Simulation summary

* Zn2CrO4 in #122: r2SCAN+U mass density 4.83 g/cc, energy above the convex hull of competing phases 123 meV per atom
* Ti6RuPb2 in #189: r2SCAN mean atomic volume 18.5 A^3/atom
* geikielite (magnesium titanate): PBEsol E_form -3.08 eV/atom; vs experimental value: formation enthalpy = -1570 kJ/mol (298 K, Kubaschewski's thermochemical tables)
* PdVO3 in #63: r2SCAN (remark: the magnetic order is undecided) highest magnetic moment on any atom 0.70 μ_B, saturation magnetisation μ_0M_s 0.15 T, energy by which FM order is favored over the best competing order 0.0 meV per magnetic atom
* La2Mn2Si2N in P42/nmc: r2SCAN E_form -0.68 eV/atom
* Rb2NaMoF6 in Fm-3m: r2SCAN mass density 4.21 g/cc, energy above the convex hull of competing phases -52 meV per atom, atomization energy per atom 4.29 eV/atom; vs experimental value: density = 4.13 g/cm³ (elpasolite, powder)
* B3 zinc oxide, [110] axis strained by +2.4%, remaining dimensions unchanged: rigid-ion Morse (force field) energy difference ΔE with respect to the unstrained lattice 4.581 meV per atom, σ_uniaxial (tensile > 0) 5.162 GPa
* AgCd in Pm-3m, -1.2% uniaxial strain along [111]: PBEsol mean atomic volume 18.0 A^3/atom; vs experimental value: unstrained AgCd (Pm-3m): volume = 18.46 Å³/atom (diffraction)
* TiWC in #156: PBEsol frequency of the lowest Γ-point optical mode (negative values denote imaginary frequencies) 186.0 cm^-1
* sodium hexafluoroantimonate in #149: PBEsol, for one domain at 0 K magnitude of the longitudinal piezoelectric coefficient d_33 along c 0.0 pC/N
* Ti2Nb2CuGe in #22: PBEsol with the coupling to phonons Sommerfeld coefficient 24.43 mJ/(mol K²)
* c-boron phosphide, -1% strain applied along the [110] axis: PET-MAD-S 1.6 (machine-learned potential) mean atomic volume 11.6 A^3/atom; vs experimental value: unstrained BP (F-43m): volume = 11.77 Å³/atom (diffraction)